DFT results

* zirconium beryllium aluminum hydride ZrBe4Al8H (space group I4/mmm), spin-unpolarized: DFT-r2SCAN average volume per atom 13.1 Å³/atom
* stishovite (SiO2) (space group P42/mnm), at 8 GPa: GW (G0W0 from PBEsol) calculated smallest direct gap 8.724 eV [lab value: SiO2 (P42/mnm) at ambient pressure: optical gap 8.75 eV (single crystal, 290 K, optical absorption threshold)]
* D022 TiAl3, uniaxial strain ε = -0.8% along [001]: DFT-r2SCAN (remark: without LO-TO splitting) ω_max(Γ) 359 cm^-1
* spinel MnFe2O4 (space group Fd-3m), double counting: following, kelvin: 600: PBEsol+DMFT at 600 K proportion of states on the magnetic ions at the poorer edge of the DMFT band gap, defined as 0 if the gap is absent or set by a broad band 42 %
* potassium hydride KH (space group Fm-3m): DFT-HSE06 calculated energy gap 4.25 eV
* B2 CoAl (space group Pm-3m): DFT-PBEsol resistivity ρ at 300 K 3.8 μΩ cm [lab value: resistivity 14 μΩ cm (295 K)]
* rock-salt YAs (space group Fm-3m), (001) in-plane biaxial strain of -4.5%: DFT-PBE N(E) within ~0.2 eV of E_F 0.119 states/eV per atom, direction-averaged Drude plasma frequency 2.865 eV, intraband plasma energy for polarisation parallel to the c axis 2.734 eV, ⟨ρλ⟩ (orientational average) 46.63 10⁻¹⁶ Ω m², resistivity–mean free path product in the basal plane 44.37 10⁻¹⁶ Ω m², c-axis resistivity–mean free path product 51.92 10⁻¹⁶ Ω m²
* MoZn9 (space group C2/m): a learned potential, quasi-harmonic to first order, on a structure that the potential relaxed and DFT didn't orientationally averaged coefficient of linear thermal expansion α at 300 K from a machine-learned interatomic potential 17.9 10⁻⁶/K, MLIP-predicted mean CLTE, 300 K to 1000 K 18.4 10⁻⁶/K, MLIP-predicted mode-averaged Gruneisen parameter at T = 300 K 1.93, thermal pressure coefficient at 300 K from a machine-learning potential 5.22 MPa/K
* zinc-blende Si0.5Ge0.5, (001) in-plane biaxial strain of -1%: PBEsol on HSE06 bands with spin–orbit coupling orientation-averaged electron mobility at 300 K 1130 cm2/V·s, electron mobility (strain-plane average, 300 K) 909.1 cm2/V·s, electron mobility μ_e normal to the strain plane at 300 K 1572 cm2/V·s, μ_p at 300 K (isotropic average) 3312 cm2/V·s, average μ_h in the strain plane at 300 K 3612 cm2/V·s, hole drift mobility perpendicular to the plane of strain (T = 300 K) 2711 cm2/V·s
* hcp MoH: DFT-r2SCAN K_0 275 GPa
* LiGa3O2F6 (space group P-3m1): DFT-r2SCAN ion-clamped dielectric constant 2.45, lowest Γ-point optical vibrational wavenumber 96 cm^-1, highest Γ-point phonon frequency including LO–TO splitting 706 cm^-1
* HfZr (space group Pnma): PET-MAD, Reuss's bound at 300 K (on a structure that the potential relaxed and DFT didn't) Reuss bulk modulus at 300 K from a machine-learning interatomic potential 86 GPa